Reported measurements

composition	cell volume V (measured)
MnS (fcc, Fm-3m, 8 atoms per cell, 298 K)	142.5 Å³, or 17.81 Å³ per atom
CeCuAl (P-62m, 9 atoms per cell)	187.2 Å³, or 20.80 Å³ per atom
Mn4Be3(SiO4)3S (helvine, P-43n, Z = 2)	561.5 Å³, or 12.21 Å³ per atom
Zr2Al (hexagonal, P63/mmc, 6 atoms per cell)	123.7 Å³, or 20.62 Å³ per atom
ZrBr3 (P63/mcm, 8 atoms per cell, powder, Guinier X-ray diffraction)	248.9 Å³, or 31.11 Å³ per atom
MnO (Fm-3m, Z = 4, diffraction)	87.77 Å³, or 10.97 Å³ per atom
Mn (I-43m, 58 atoms per cell, diffraction)	707.6 Å³, or 12.20 Å³ per atom
CsAgBr2 (Cmcm, Z = 4)	541.1 Å³, or 33.82 Å³ per atom
ErVO4 (I41/amd, Z = 4, powder)	315.9 Å³, or 13.16 Å³ per atom
Sc2CrB2Rh5 (P4/mbm, 20 atoms per cell, diffraction)	266.6 Å³, or 13.33 Å³ per atom
LiFePO4 (Pnma, 28 atoms per cell, diffraction)	286.7 Å³, or 10.24 Å³ per atom
InBP2H5NO9 (P-1, Z = 2, 293 K, diffraction)	371.3 Å³, or 9.77 Å³ per atom
FeCr2O4 (spinel, Fd-3m, 56 atoms per cell)	584.3 Å³, or 10.43 Å³ per atom
Cs2NbAgS4 (Fddd, Z = 8, diffraction)	2062 Å³, or 32.21 Å³ per atom
Fe16N2 (α″, body-centred tetragonal, I4/mmm, Z = 1)	205.8 Å³, or 11.43 Å³ per atom
CaTcO3 (Pnma, Z = 4, 293 K, diffraction)	231.2 Å³, or 11.56 Å³ per atom
MnGd3AlS7 (P63, Z = 2)	500.2 Å³, or 20.84 Å³ per atom
MnAs (NiAs type, P63/mmc, Z = 2)	68.31 Å³, or 17.08 Å³ per atom
NdTa7O19 (P-6c2, 54 atoms per cell, single crystal, 100 K, single-crystal XRD)	666.9 Å³, or 12.35 Å³ per atom
Mg3La (BiF3 type, Fm-3m, Z = 4)	416.3 Å³, or 26.02 Å³ per atom
C7H13NO8 (P1, Z = 1, 293 K, diffraction)	256.4 Å³, or 8.84 Å³ per atom
LiCrTe2 (P-3m1, Z = 1, 4 K, time-of-flight neutron powder diffraction)	89.32 Å³, or 22.33 Å³ per atom
Mo8O23 (P2/c, Z = 2, diffraction)	873.8 Å³, or 14.09 Å³ per atom
Cr2Al (I4/mmm, Z = 2, 298 K)	78.02 Å³, or 13.00 Å³ per atom